Simulation summary

crystal  symmetry  system  theory  result  expt.
corundum-type gallia  -  -  r2SCAN with independent particles and HSE06's gap, at long wavelengths  IPA birefringence Δn(0) in the static limit 0.027; index of refraction n(λ → ∞) at the independent-particle level 1.92  Ga2O3 (R-3c): refractive index 2.01 (film, 269 nm, at 633 nm, spectroscopic ellipsometry)
Li8SnO6  R-3  -  r²SCAN  high-frequency dielectric constant ε∞ (r2SCAN) 3.05  -
tetragonal Sc4Rh7Si6  No. 139  -  r²SCAN  crystallographic density Dx 6.62 g/cm3; energy relative to competing phases 69 meV per atom; cohesive energy per atom 5.88 eV atom⁻¹; density of states at the Fermi level 0.44 per eV per atom  -
trigonal B2NP  No. 156  -0.75% biaxial strain in the (0001) plane  r²SCAN  electron effective mass m* 0.40 m₀  -